| formula | symmetry | system | method | remark | result | measured |
|---|---|---|---|---|---|---|
| c-elemental silicon | - | W_i, at the chemical potential limit most favorable to the defect | r2SCAN with HSE06 band edges | - | formation energy with Fermi level at valence band top (charge +1) 3.80 eV; formation energy with Fermi level at valence band top (charge 0) 4.25 eV; formation energy with Fermi level at valence band top (charge -1) 5.55 eV; formation energy with Fermi level at valence band top (charge -2) 7.49 eV | - |
| hexagonal Ti5Si3(10-10) contact on SnSe(100) [Pnma] | - | - | r2SCAN+rVV10 with HSE06 band edges | this method failed a lab check: a barrier's change between two metals on one substrate | electron barrier -0.166 eV; hole barrier 1.15 eV | - |
| film of cubic Li2Te(111) on cubic InP(110) | - | - | r2SCAN+rVV10 with HSE06 band edges | - | valence offset (film less substrate) -0.425 eV; conduction offset (film less substrate) 1.11 eV | - |
| P213 RhSi(110) on I4mm BaSrTi2O6(100) [perovskite (110)] | - | - | r2SCAN+rVV10 with HSE06 band edges | this method failed a lab check: a barrier's change between two metals on one substrate | electron barrier 0.08 eV; hole barrier 3.22 eV | - |
| LaZn3Si | I4mm | - | DFT (r2SCAN) | - | volume 19 Å³/atom | - |
| Sc3In3TiSe8 | R-3m | - | r2SCAN+rVV10 | - | interband ε2 (3 eV) 12; interband ε2 (5 eV) 11 | - |
| V2OF8 | Cc | - | r2SCAN+U+rVV10 | - | barrier to sliding 1.61 meV/Å² | - |
| MgNi2Si2 | I4/mmm | - | DFT (r2SCAN) | - | mean Bader charge (Mg) 1.66 e; mean Bader charge (Ni) -0.64 e; mean Bader charge (Si) -0.19 e | - |
| Pb2SnS2Te | I4/mmm | - | PET-MAD-S 1.6 (machine-learned potential) | - | volume 29 Å³/atom | - |
| NbSn2 | Fddd | - | DFT (r2SCAN) | - | lattice constant a 5.689 Å; lattice constant b 9.891 Å; lattice constant c 19.21 Å; density 8.119 g/cm³; mean distance to the nearest neighbour 2.893 Å; mean distance from Sn to its 15 nearest neighbours 3.380 Å | a = 5.626, b = 9.874, c = 19.116 Å (diffraction, on the paper's own axes), density = 8.08 g/cm³ |
| Y2LuAlO6 | R-3 | - | hybrid DFT (HSE06) | - | calculated widest gap near the Fermi level 5.882 eV; calculated gap between filled and empty levels 5.882 eV | - |
| ordered YCu2Sn0.5Ge1.5 | P-4m2 | - | DFT (r2SCAN) | - | energy of formation -0.5 eV/atom | - |